Na3Mg4Zn6 (P6/mmm) by DFT (r2SCAN) → mean atomic volume 19.3 Å³/atom
Ba₃H₄I₂ (P3m1, no. 156) by r2SCAN+rVV10 → mean atomic volume 25.3 Å³/atom
NaMgH3 (Pm-3m) by DFT (r2SCAN) → mean atomic volume 11.2 Å³/atom; vs expt.: NaMgH3 (Pnma): volume = 11.38 Å³/atom (diffraction)
lanthanum oxybromide (LaOBr) (P4/nmm, no. 129) by optB86b-vdW → mean atomic volume 21.1 Å³/atom; vs expt.: volume = 21.07 Å³/atom (diffraction)
cubic diamond (carbon), +1.6% uniaxial deformation along [001] by DFT (PBEsol) → mean atomic volume 5.7 Å³/atom; vs expt.: unstrained C (Fd-3m): volume = 5.67 Å³/atom (diffraction)
TiTc₂Ga (Fm3̄m, no. 225) by DFT (LDA) → mean atomic volume 13.8 Å³/atom
NaLaOsH6 (F-43m) by DFT (r2SCAN) → mean atomic volume 10.9 Å³/atom
KLiTe (P4/nmm) by r2SCAN+rVV10 → mean atomic volume 29.5 Å³/atom; vs expt.: volume = 30.12 Å³/atom (diffraction)